Simulation summary

We ran PET-MAD-S 1.6 (machine-learned potential) on rhombohedral In4C3 [No. 166] (uniaxial [11-20] strain of +3%) and found that its volume is 17.2 Å³ per atom.
When tetragonal InSc5Si2 [No. 140] is calculated with r2SCAN, the volume is 21.1 Å³ per atom.
When cubic IrRh3 [No. 221] is calculated with r2SCAN, the volume is 13.8 Å³ per atom.
When RuS2 (Pa-3) is measured, the volume is 14.72 Å³/atom (diffraction). We ran optB88-vdW on pyrite-type RuS2 and found that its volume is 15.2 Å³ per atom.
We ran r2SCAN on orthorhombic La2Si [No. 62] and found that its volume is 30.3 Å³ per atom.
We ran r2SCAN on hexagonal Pt2PdMg3La3 [No. 189] and found that its volume is 23.7 Å³ per atom.
We ran PET-OMAD-S (machine-learned potential) on orthorhombic ZnPb2S2Se [No. 36] (biaxial ε_∥ = -1%, (001) plane) and found that its volume is 27.5 Å³ per atom.
We ran r2SCAN on orthorhombic GaZn2Ti2 [No. 65] and found that its volume is 15.5 Å³ per atom.
We ran r2SCAN on orthorhombic GaAg2MgSr [No. 44] and found that its volume is 23.1 Å³ per atom.
Measurements on unstrained VLaO4 (P21/c) find a volume of 13.91 Å³/atom (diffraction). When t-VLaO4 (biaxial ε_∥ = +1.5%, (001) plane) is calculated with CHGNet 0.3.0 (machine-learned potential), the volume is 15.9 Å³ per atom.
We ran r2SCAN on triclinic CoFe2 [No. 2] and found that its volume is 11.4 Å³ per atom.
Measurements on NH4HF2 (Pmna) find a volume of 7.87 Å³/atom (diffraction). When NH4HF2 [Pmna] is calculated with r²SCAN+rVV10, the volume is 7.4 Å³ per atom.
When triclinic VMgAgSO3 [No. 1] is calculated with PBEsol, the volume is 16.9 Å³ per atom.
When BaAs2Bi [C2/m] is calculated with r2SCAN, the volume is 31.8 Å³ per atom.
When Ti6Re2Os3Hg5 [Pmmm] is calculated with r²SCAN+rVV10, the volume is 17.7 Å³ per atom.
When cubic NbMnSr2O6 [No. 225] (initial space group: Fm-3m) is calculated with r2SCAN, the volume is 12.5 Å³ per atom.
We ran PET-MAD-S 1.6 (machine-learned potential) on tetragonal Zr2Si2TeSe [No. 99] and found that its volume is 21.2 Å³ per atom.
We ran r2SCAN on rhombohedral AlOs4Si3 [No. 146] and found that its volume is 13.4 Å³ per atom.
When tetragonal Lu5Se4S [No. 139] is calculated with r2SCAN, the volume is 21.7 Å³ per atom.
When TaNbCr2C2 [P3m1] is calculated with PET-OMat-S (machine-learned potential), the volume is 12.0 Å³ per atom.
We ran r2SCAN on cubic In3YO6 [No. 206] and found that its volume is 13.6 Å³ per atom.
When tetragonal CdPdY2 [No. 123] is calculated with BEEF-vdW, the volume is 24.3 Å³ per atom.
When tetragonal MnK2Cl4Br2 [No. 139] (biaxial ε_∥ = +2.4%, (001) plane) is calculated with LDA, the volume is 24.4 Å³ per atom.
We ran vdW-DF3-opt2 on Cs6SCl [C2/m] and found that its volume is 68.9 Å³ per atom.